Simulation summary

Ag3Co(CN)6 (space group P-31m)
functional: r2SCAN
principal component of the electric field gradient at the carbon site: -5.37 ×10²¹ V/m²
η of the EFG at C: 0.02
principal component of the electric field gradient at the nitrogen site: -4.21 ×10²¹ V/m²
η of the EFG at N: 0.03
magnitude of the N quadrupole coupling constant: 2.08 MHz
highest ν_NQR(N): 1.58 MHz

hexagonal ZrS2 (space group P63mc), (0001) biaxial strain, ε = -1%
functional: HSE06+D3
lattice strain perpendicular to the (0001) planes: 0.471 %

monoclinic Mo2Cr2C3 (space group C2/m), keeping the Ti2Cr2C3 lattice
functional: PBEsol
average DOS within approximately ±0.2 eV of the Fermi level: 0.655 states/eV per atom

bcc Li
functional: r2SCAN
Drude plasma frequency: 6.96 eV
√⟨v_F²⟩: 9.50 ×10⁵ m/s
interconnect figure of merit ρλ: 9.65 ×10⁻¹⁶ Ω m²
measured: plasma energy 6.4 eV (Drude fit to optical data)

W2TaAl3 (space group Cmmm)
functional: HISS
remark: without LO-TO splitting
maximum zone-center phonon frequency (no LO-TO splitting): 354 cm^-1

monoclinic CrTiSe4 (space group P2/m)
functional: r2SCAN + spin-orbit coupling
spin magnetisation: 0.22 T

tetragonal Ac2NiO4 (space group I4/mmm)
functional: r2SCAN+U
mean on-site interatomic force constant (IFC) for Ni: 255 N/m
mean on-site interatomic force constant (IFC) for Ac: 175 N/m
mean on-site interatomic force constant (IFC) for O: 129 N/m

orthorhombic FePt5 (space group Cmmm), treated as non-magnetic
functional: r2SCAN
remark: doubtful: it includes the strain energy of another functional's geometry
energy difference E − E(FM start): 2155 meV per Fe atom

cubic LiCaSb(210) surface (space group F-43m)
functional: r2SCAN+rVV10
γ_surf: 0.63 J m-2

tetragonal Y5Cu3 (space group P4/mmm)
functional: r2SCAN
ΔHf: -0.14 eV/atom

triclinic Tl2Te3O7 (space group P-1)
functional: r2SCAN
remark: without LO-TO splitting
maximum zone-center phonon frequency (no LO-TO splitting): 765 cm^-1

hexagonal LiSiB (space group P63mc), light: 638, lifetime: 1, gap: HSE06, bands: semilocal
functional: HSE06, without spin-orbit coupling
calculated absorber band gap in the cell: 1.30 eV

tetragonal MnCo3 (space group I4/mmm)
functional: r2SCAN
ε2^inter(3 eV): 14
ε2^inter(5 eV): 6.8

monoclinic NaAuP (space group C2/m)
functional: r2SCAN
resistivity–mean free path product along the worst axis: 489 ×10⁻¹⁶ Ω m²

C7H3Cl2NO (space group P-1)
functional: r2SCAN+rVV10
energy separation between the two highest valence bands: 0.13 eV

monoclinic Ca2PdAu(010) surface (space group P21/m), 4.5 Å thick
functional: MS0
work function Φ: 3.12 eV